{"formula": "Bi3In8Ba3", "sg": "No. 71", "xc": "r2SCAN+rVV10", "ρλ figure of merit along the worst transport axis [×10⁻¹⁶ Ω m²]": 52.6}
{"formula": "rock-salt MgS", "sg": "Fm-3m", "case": "Zn on Mg's site, in the growth that favours it most", "xc": "r2SCAN with HSE06 band edges", "formation energy ΔEf with the Fermi level at the center of the bandgap [eV]": 0.75}
{"formula": "cubic InP(100)/cubic CdS(100) heterojunction, coincidence cell 2", "xc": "DFT-HSE06", "barrier height for holes going from InP to CdS [eV]": 0.65, "measured": "the interface of InP with CdS: valence band offset = 0.77 eV (InP's edge is the higher, (110) face, crystalline CdS on InP(110), photoemission)"}
{"formula": "amorphous SiN:H (44 at.% Si, 21 at.% N and 35 at.% H, 2.354 g/cm3)", "xc": "r2SCAN with HSE06's shift", "remark": "a learned potential made the glass; this method failed a lab check: refractive index", "RI at 633 nm": 2.619}
{"formula": "Ir(111) deposited on BaO-terminated cubic perovskite-type BaTiO3(001)", "xc": "r2SCAN+rVV10", "remark": "this method failed a lab check: a work of adhesion's change between two substrates", "work of separation [J/m²]": 0.78, "work of adhesion (capped at twice the metal surface energy) [J/m²]": 0.78, "θc [degrees]": 137}
{"formula": "PbMgSe2", "sg": "No. 123", "xc": "DFT-r2SCAN", "volume [Å³ per atom]": 25.7}
{"formula": "AgB2AsO6", "sg": "No. 15", "xc": "r2SCAN+rVV10", "main component Vzz of the EFG tensor at As [×10²¹ V/m²]": -13.2, "(Vxx − Vyy)/Vzz at the As site": 0.99, "abs(CQ) for As [MHz]": 99.1, "highest-frequency As NQR line [MHz]": 57.1}
{"formula": "Ti6BAs2", "sg": "No. 189", "xc": "DFT-r2SCAN", "K0 [GPa]": 156}
{"formula": "Ga2Ba3Sb4", "sg": "No. 12", "case": "holes", "xc": "r2SCAN + spin-orbit coupling", "remark": "The undoped crystal's own electrons and holes change the coefficient by 10 μV/K or more up to 10²⁰ per cm³ at 300 K, up to 10²¹ at 600 K and up to 10²¹ at 900 K, and the second set's often at heavier doping and lower temperature too. Those values, of which some even have their sign reversed, hang on the overlap, and on giving electrons and holes the same relaxation time. r2SCAN can close a real gap. HSE06 gives these bands no gap", "Seebeck coefficient S at T = 300 K and doping concentration 1e+19 cm⁻³ [uV/K]": -6, "Seebeck coefficient S at T = 300 K and doping concentration 1e+20 cm⁻³ [uV/K]": 0, "Seebeck coefficient S at T = 300 K and doping concentration 1e+21 cm⁻³ [uV/K]": 38}
{"formula": "WP2 on ZnO(0001)", "xc": "r2SCAN with HSE06 band edges", "remark": "this method failed its lab check", "n-type Schottky barrier [eV]": 0.19, "p-type Schottky barrier [eV]": 2.30}
{"formula": "Fm-3m Ag(100) on I41/amd Mg2NF(001)", "xc": "r2SCAN+rVV10", "shortest distance across the interface [angstrom]": 2.43, "interface dipole (ID) [eV]": 1.29}
{"formula": "MoV2Si2", "sg": "No. 127", "xc": "DFT-PBEsol", "K0 [GPa]": 214}
{"formula": "orthorhombic perovskite PbBaO3", "xc": "DFT-r2SCAN", "average electron effective mass [m0]": 0.52}
{"formula": "MgCr3S6O24", "sg": "No. 146", "xc": "r2SCAN+U", "magnetic ordering (Curie) temperature [K]": 43, "mean-field transition temperature TMF [K]": 92, "Curie-Weiss temperature θCW [K]": 74, "total magnon bandwidth W_mag [meV]": 43, "spin wave stiffness D [meV Å²]": 45, "exchange stiffness constant [pJ/m]": 0.34}
{"formula": "BaLaAgTe2Se", "sg": "Cmcm", "case": "electrons", "xc": "r2SCAN + spin-orbit coupling", "peak thermoelectric power factor per relaxation time at 300 K [×10¹⁰ W/(m K² s)]": 3.5, "peak thermoelectric power factor per relaxation time at 600 K [×10¹⁰ W/(m K² s)]": 9.6, "peak thermoelectric power factor per relaxation time at 900 K [×10¹⁰ W/(m K² s)]": 17}
{"formula": "GaNi2La", "sg": "No. 166", "case": "constrained to the LaNi2Si lattice", "xc": "DFT-HSE06", "remark": "doubtful: the average over energy may be far from the value at the Fermi level itself, and can even change the other way", "DOS within ~0.2 eV of EF [states/eV per atom]": 0.609}
{"formula": "GaAgCl4", "sg": "No. 112", "xc": "r2SCAN+rVV10", "formation energy from the elements [eV per atom]": -1.15}
{"formula": "Sr12Bi4PN3", "sg": "Im-3m", "xc": "DFT-HSE06", "calculated SOC-corrected band gap [eV]": 0.46}
{"formula": "moissanite-6H (SiC)", "case": "(10-10) surface, outermost layer SiC, subsurface SiC", "xc": "DFT-r2SCAN", "vertical relaxation of surface silicon (negative towards the centre of the slab) [angstrom]": -0.22}
{"formula": "Fe3CoPd4", "sg": "C2/m", "xc": "DFT-r2SCAN", "plasma frequency [eV]": 5.98, "rms Fermi velocity ⟨v_F²⟩^(1/2) [×10⁵ m/s]": 6.69, "product of resistivity and mean free path [×10⁻¹⁶ Ω m²]": 11.5, "ħω_p,min [eV]": 5.78, "maximum plasma frequency [eV]": 6.26, "resistivity × MFP along the best axis [×10⁻¹⁶ Ω m²]": 10.1}
{"formula": "TlCrVI6", "sg": "P312", "case": "(11-20) surface, 10.6 Å film", "xc": "DFT (LDA)", "highest spin moment of any atom [μB]": 3.461}
{"formula": "MgVGe", "sg": "P4/nmm", "xc": "r2SCAN + spin-orbit coupling", "V orbital moment for magnetization along the c axis [μB]": -0.012, "orbital magnetic moment of vanadium with spins along [1 −1 0] [μB]": -0.013}
{"formula": "AlSc3", "sg": "No. 194", "xc": "DFT-r2SCAN", "shear modulus [GPa]": 45, "modulus of elasticity in tension [GPa]": 111}
{"formula": "Ca5BaTe6", "sg": "No. 12", "xc": "r2SCAN+rVV10", "electron density-of-states effective mass [m0]": 0.96, "effective conduction band density of states (300 K) [cm^-3]": 2.4e+19, "E_CB2 − E_CB1 [eV]": 0.50, "hole effective mass [m0]": 0.62, "valence band DOS mass [m0]": 0.93, "300 K effective density of valence-band states NV [cm^-3]": 2.3e+19}
{"formula": "ZnCdSe2", "sg": "No. 115", "xc": "HSEsol", "calculated band gap [eV]": 1.74, "measured": "ZnCdSe2 (alloy, F-43m): band gap = 2.1 eV (experimental value quoted from Adachi's 2009 compilation)"}
{"formula": "Y2ScGaC", "sg": "P4/mmm", "xc": "DFT-r2SCAN", "shear modulus [GPa]": 75.8, "modulus of elasticity in tension [GPa]": 178, "Poisson's ratio (μ)": 0.17, "volumetric mass density [g/cm^3]": 4.77, "bulk modulus under hydrostatic loading [GPa]": 90.7, "universal anisotropy": 0.08}
{"formula": "CaAg2Zn", "sg": "Cmcm", "xc": "DFT-r2SCAN", "interband contribution to ε2 at 3 eV": 2.9, "interband contribution to ε2 at 5 eV": 4.3}
{"formula": "Pm-3m ScRh3(110) on P42/mnm SnO2(110)", "xc": "r2SCAN+rVV10 with HSE06 band edges", "remark": "this method failed a lab check: a barrier's change between two metals on one substrate", "n-type Schottky barrier [eV]": -0.32, "p-type Schottky barrier [eV]": 3.17}
{"formula": "TiInMgS4", "sg": "No. 74", "xc": "DFT-r2SCAN", "K0 [GPa]": 76}
{"formula": "Cs2MgSe2O6", "sg": "No. 166", "xc": "DFT-r2SCAN", "calculated Eg^dir [eV]": 5.09}
{"formula": "Mn2MoB4", "sg": "No. 71", "xc": "DFT-PBEsol", "minority-spin electron-phonon coupling constant λ": 0.46, "electron–phonon transport coupling constant λtr for minority-spin carriers": 0.49}
{"formula": "TiY3Na4S8", "sg": "No. 166", "xc": "DFT-r2SCAN", "distance to the convex hull [meV per atom]": 32, "cohesive energy Ec [eV per atom]": 4.79, "volumetric mass density [g/cm^3]": 3.17}